r²SCAN+U gives BaCo2V2O8 (space group No. 142) a shear modulus of 47.4 GPa, a Young's modulus of 122 GPa, a Poisson ratio of 0.29, a density of 4.93 g/cm³, a hydrostatic bulk modulus of 97.0 GPa and a universal anisotropy index of 0.11.
DD-RSH-CAM gives Mg on In's site in InAl2P3 (space group Cc) a transition level above valence band (0/-1) of 0.07 eV and a transition level below conduction band (0/-1) of 2.40 eV.
hybrid DFT (HSE06) gives a slab model of the (010) surface of WPt3Ni (ca. 14 Å thick, in the ordered crystal's own setting) a computed band gap of 0.0 eV.
DFT (r2SCAN) predicts that amorphous Hf83Si10La7 oxide (remark: a learned potential made the glass) has a static dielectric constant of 17.029.
DFT (r2SCAN) gives SrCaF4 (space group I41/amd) (at 300 K) a lattice thermal conductivity of 4.8 W/(m K), an isotopically pure lattice thermal conductivity of 4.8 W/(m K), a lattice thermal conductivity in 100 nm grains of 3.7 W/(m K), a lattice thermal diffusivity of 1.9 mm²/s, an isochoric heat capacity of 2.50 MJ/(m³ K) and a heat capacity weighted anharmonic linewidth percent of frequency of 3.0. In the lab, SrCaF4 (alloy, Fm-3m) shows a thermal conductivity of 3.38 W/(m K) (295 K).
DFT (r2SCAN) predicts that MnAu8Zn5 (space group I-4) has a volume of 17 Å³ per atom.
DFT (PBEsol) predicts that Mg2Ga2O5 (space group No. 194) has a static dielectric constant of 12.
r²SCAN+rVV10 with HSE06 band edges predicts that Te_Zn in ordered Cd0.75Zn0.25Te (space group No. 215) has a transition level above valence band (-1/-2) of 1.47 eV and a transition level below conduction band (-1/-2) of 0.24 eV.
DFT (r2SCAN) predicts that CuAuGa2S4 (space group No. 82) has a static dielectric constant of 13.
r²SCAN+rVV10 predicts that KSrScCl6 (space group No. 163) has an electrons per atom (filled shells, K 3p) of 6.0, a band centre from the valence band top (filled shells, K 3p) of -10.90 eV, an electrons per atom (filled shells, Sc 3d) of 1.5, an electrons per atom (filled shells, Cl 3p) of 5.6 and a band centre from the valence band top (filled shells, Cl 3p) of -1.09 eV.
DFT (r2SCAN) predicts that TbMn2Ge2 (space group No. 139) has an electrons per atom (filled shells, Tb 5d) of 2.2, a band centre from the Fermi level (filled shells, Tb 5d) of -2.80 eV, an electrons per atom (filled shells, Mn 3d) of 5.6, a band centre from the Fermi level (filled shells, Mn 3d) of -3.11 eV, an electrons per atom (filled shells, Ge 4s) of 1.4 and a band centre from the Fermi level (filled shells, Ge 4s) of -9.37 eV.
r²SCAN + SOC gives holes in CaB2O2(OH)4 (space group C2/c) a Seebeck coefficient at 600 K (doping 1e+18 per cm³) of 797 μV/K, a Seebeck coefficient at 600 K (doping 1e+19 per cm³) of 598 μV/K, a Seebeck coefficient at 600 K (doping 1e+20 per cm³) of 400 μV/K and a Seebeck coefficient at 600 K (doping 1e+21 per cm³) of 206 μV/K.
DFT (PBEsol) gives PtCu3 (space group Pm-3m) a density of states within about 0.4 eV of the Fermi level of 0.486 states/eV per atom and a highest zone-centre vibration of the computed cell of 254.9 cm⁻¹.
rVV10+U predicts that ordered ZnSe0.5S0.25Te0.25 (space group No. 6) has a hole mass (harmonic mean over directions) of 0.237 m_e.
DFT (r2SCAN) predicts that Ti8AgZn3 (space group No. 123) has a bulk modulus of 122 GPa.
DFT (r2SCAN) predicts that RhIr2Si2 (space group P-3m1) has a bulk modulus of 250 GPa.